First-principles data

Q: What does r2SCAN give for ZrNb3Ir6 in P21/m?
A: The volume is 15.8 Å³ per atom.

Task: estimate the r2SCAN result for Li2AgIn8 in P4/mmm.
Answer: volume 23.5 Å³ per atom

Q: What does rVV10 give for Ag2IrCl6 in R-3?
A: The volume is 22.8 Å³ per atom.

Q: What does r2SCAN+rVV10 give for TaSbN2 in R-3m?
A: The volume is 14.5 Å³ per atom.

Q: What does r2SCAN+rVV10 give for CsSbH2Cl8 in P-1?
A: The volume is 25.5 Å³ per atom.

Q: What does PET-OMAD-S (machine-learned potential) give for Au7Al in I4/mmm?
A: The volume is 16.7 Å³ per atom.

Q: What does r2SCAN+rVV10 give for Rb2P3 in Fmmm?
A: The volume is 31.2 Å³ per atom.
As measured, it has a volume of 31.77 Å³/atom (diffraction).

Q: What does optPBE-vdW give for Pt2PdTeSe5 in Cm?
A: The volume is 22.4 Å³ per atom.

Q: What does r2SCAN+rVV10 give for tetragonal germanium monophosphide in I4mm?
A: The volume is 17.8 Å³ per atom.
Measurements on GeP (C2/m) find a volume of 20.75 Å³/atom (90 K, diffraction).

Q: What does HSEsol give for Co5Ni in Cmmm (+1.6% uniaxial strain along [100])?
A: The volume is 10.9 Å³ per atom.

Q: What does r2SCAN give for MgPdAl2 in Pnma?
A: The volume is 17.1 Å³ per atom.

Task: estimate the r2SCAN+U result for TlCo(SO4)2 in C2/m.
Answer: volume 14.2 Å³ per atom

Task: estimate the r2SCAN+rVV10 result for Na2Pb3ThSe6 in C2/m.
Answer: volume 27.9 Å³ per atom

Task: estimate the PET-OMat-S+D3(BJ) (machine-learned potential) result for I2Cl in C2.
Answer: volume 37.2 Å³ per atom

Task: estimate the r2SCAN result for V3GaC2 in P63/mmc.
Answer: volume 10.8 Å³ per atom

Q: What does r2SCAN give for TaRu2Zn in P4/mmm?
A: The volume is 14.4 Å³ per atom.

Task: estimate the r2SCAN result for BaCoGa3 in Pm-3m.
Answer: volume 20.5 Å³ per atom

Task: estimate the r2SCAN result for V8GeSi8As7 in P4mm.
Answer: volume 14.2 Å³ per atom

Task: estimate the r2SCAN result for kesterite-type copper zinc tin selenide (biaxial ε∥ = +0.5%, (100) plane).
Answer: volume 23.2 Å³ per atom
As measured, unstrained Cu2ZnSnSe4 (I-42m) has a volume of 22.93 Å³/atom (diffraction).

Task: estimate the r2SCAN result for HfTiN2O in I4mm.
Answer: volume 15.7 Å³ per atom

Q: What does vdW-DF3-opt1 give for MgZnSeTe in R3m?
A: The volume is 27.4 Å³ per atom.

Task: estimate the PBEsol result for InWN3 in Pmc21.
Answer: volume 12.3 Å³ per atom

Task: estimate the r2SCAN result for chalcopyrite zinc tin diarsenide in I-42d.
Answer: volume 25.3 Å³ per atom
In experiments on it, the volume is 25.04 Å³/atom (diffraction).

Q: What does r2SCAN+rVV10 give for C8H6O2N2S4 in P-1?
A: The volume is 12.0 Å³ per atom.
In experiments on it, the volume is 12.81 Å³/atom (298 K, diffraction).